DFT results

Calculations on tetragonal Ga2GeSe (I-42d) with HSE06 yield a calculated energy gap of 1.20 eV.
Calculations on C8H16CuIN4S2 (C2/c) with r2SCAN+rVV10 yield a calculated energy gap of 3.27 eV.
Calculations on monoclinic Cd4GeSiO8 (P2/m) (under biaxial strain of +2.4% in the (010) plane, other dimensions fixed) with PBE0-1/3 yield a calculated energy gap of 3.51 eV.
Calculations on tetragonal Ag4CuGaAs (P4/mmm) (constrained to the Pd4CuGaAs lattice) with r2SCAN yield a calculated energy gap of 0.00 eV.
Calculations on orthorhombic Na3LiP2O7 (C222_1) with HSE06 yield a calculated energy gap of 6.93 eV.
Calculations on rhombohedral Y3Se2SF3 (R32) with r2SCAN+SOC yield a calculated energy gap of 1.89 eV.
With HSE06+D3(BJ), we obtain for W2SSe3 (Cm) a calculated energy gap of 1.46 eV.
Calculations on TeO3 (Pnna) with GW (G0W0 from r2SCAN) yield a calculated energy gap of 4.00 eV. Experimentally, TeO3 (VF3-type rhombohedral (phase I, beta-TeO3), R-3c) has a band gap of 3.25 eV (powder).
Calculations on fluorite-type nickel disilicide (+2% isotropic strain within the (001) plane) with PBEsol yield a calculated energy gap of 0.00 eV.
Calculations on Hf3VC3N (R3m) with HSE06 yield a calculated energy gap of 0.00 eV.
With HSE06, we obtain for tetragonal BaFeAsO (P4/nmm) a calculated energy gap of 0.00 eV.
With HSE06, we obtain for TmAc2ScS6 (P21/c) (remark: 4f levels left out) a calculated energy gap of 3.13 eV.